Computed values

formula, symmetry, system, measured, theory, remark, result
C9H12N2O6, P1, -, -, r2SCAN+SOC, -, r2SCAN band gap with spin-orbit coupling 3.34 eV
hexagonal-diamond Ge, -, -, "Ge (Fd-3m): electron mass = 1.64 m_e (heavy electrons (larger of two masses)), hole mass = 0.37 m_e (mean value)", HSE06+SOC, -, me* (lightest direction) 0.081 m0; electron effective mass along the heaviest direction 1.0 m0; electron DOS mass mde 0.18 m0; NC (300 K) 2e+18 cm⁻³; hole mass 0.21 m0; hole effective mass along the lightest direction 0.16 m0
ErFe3(BO3)4, R32, -, -, r2SCAN+U, -, Néel temperature excluding 4f moments 41 K; mean-field ordering temperature excluding 4f moments 80 K; θCW without 4f moments -123 K; magnon bandwidth W 9.8 meV; largest spin-wave velocity 3.7 km s⁻¹; velocity of the slowest spin waves 2.2 km s⁻¹
Y6MnTe2, No. 189, -, -, r2SCAN+rVV10, -, total magnetic moment per atom 0.07 μB per atom
CoAlAm3S7, No. 173, -, -, HSE, -, calculated band gap 0.57 eV
sinoite (Si2ON2), -, Ga(Si) defect, -, r2SCAN with HSE06 band edges, further charges may be stable, ε(0/1-) − Ev 1.42 eV; Ec − ε(0/1-) 5.18 eV
BiNbO4, No. 88, -, -, HSE06+BSE, -, electron–hole binding energy of the lowest direct excitonic state 0.327 eV; energy of the first bright exciton 4.014 eV; index of refraction at 589 nm (excitons included) 2.611
Hf2Mo3Pt, No. 166, on the lattice of Hf2Ta3Pt, -, r²SCAN, -, mean nearest-neighbour (NN) spacing 2.875 Å; average distance from the Mo site to its 6 nearest neighbors 2.722 Å
Ag2GaAl6, No. 71, -, -, r²SCAN, -, 4d-projected local density of states at the Fermi level per eV per silver atom 0.087; 4s-projected local density of states at the Fermi level per eV per gallium atom 0.24; 4p-projected local density of states at the Fermi level per eV per gallium atom 0.17; 3p-projected local density of states at the Fermi level per eV per aluminum atom 0.27
C9H11ClCu2O10, Cmcm, -, -, r2SCAN+rVV10, -, average spin moment ms per Cu site including the moments it induces 1 μB
Tm2SiO5, P21/c, at 600 K, -, r²SCAN, -, frequency ω at which the normalized cumulative κL of 100 nm grains reaches 50% 59 cm-1; frequency ω at which the normalized cumulative κL of 100 nm grains reaches 90% 359 cm-1
Cs2Hg3Ge2S8, No. 2, -, -, HSE, -, calculated band gap 2.98 eV
MnV3S6, No. 182, -, -, r²SCAN, -, EFG Vzz (Mn) -2.30 ×10²¹ V/m²; (Vxx − Vyy)/Vzz at the Mn site 0.09; abs(CQ) for Mn 18.4 MHz; highest pure quadrupole resonance frequency of manganese 5.51 MHz; EFG Vzz (S) -3.32 ×10²¹ V/m²; (Vxx − Vyy)/Vzz at the S site 0.72
W3MoS8, No. 187, -, "Mo0.25W0.75S2 (alloy, P63/mmc): optical gap = 1.9 eV (1 layer, reflectance contrast at room temperature)", r2SCAN+D4, -, calculated smallest valence-to-conduction band separation at the same k-point 1.54 eV
Nd2Br5, P21/m, -, -, r2SCAN+rVV10, -, net magnetic moment excluding 4f moments 0.00 μB per formula unit
Ba4InTe5, No. 79, -, -, r2SCAN+rVV10 shifted to the HSE06 gap, -, long-wavelength refractive index 2.99; ε∞ 8.91; RI at 589 nm 2.61; long-wavelength Δn 0.795; optical birefringence at 589 nm 0.377; optical absorption edge at 1 μm⁻¹ (direct transitions only) 0.58 eV
HfMn2Pd8, No. 12, -, -, r²SCAN, -, calculated Eg (with SOC) 0.00 eV
CoTiTeO6, No. 163, -, -, r2SCAN+U, -, E_f -1.89 eV atom⁻¹
palmierite (K2Pb(SO4)2), -, Bi(Pb) defect, -, DD-RSH-CAM, -, ε(1+/0) − Ev 5.27 eV; Ec − ε(1+/0) 2.84 eV; ε(0/1-) − Ev 5.79 eV; Ec − ε(0/1-) 2.32 eV
Y2Cl3, No. 12, -, -, r2SCAN+rVV10, -, convex hull distance ΔE_hull 0.0 meV atom⁻¹; cohesive energy 4.76 eV atom⁻¹; D_calc 3.69 g/cm3
MgGaAsO, No. 29, -, -, r²SCAN, -, electron band mass 0.20 m0
RbLiSe, No. 129, -, -, r2SCAN+rVV10 and r2SCAN, -, frequency of the strongest IR mode 264 cm-1; highest infrared intensity among the vibrational modes 388 km/mol; total infrared intensity 571 km/mol; highest polar LO phonon frequency 380 cm-1
C24H28B2N16O2Sr, No. 2, -, -, r2SCAN+rVV10, -, B 2p electron count per atom (filled states) 1.5; occupied B 2p band center relative to the valence band maximum -6.70 eV; C 2p electron count per atom (filled states) 2.7; occupied C 2p band center relative to the valence band maximum -4.77 eV; O 2p electron count per atom (filled states) 5.1; occupied O 2p band center relative to the valence band maximum -3.47 eV
C4H4CuO6, No. 18, -, -, r2SCAN+rVV10 shifted to the HSE06 gap, -, long-wavelength refractive index 1.68; ε∞ 2.82; RI at 589 nm 1.70; long-wavelength Δn 0.166; optical birefringence at 589 nm 0.179; Abbe number (νd) 46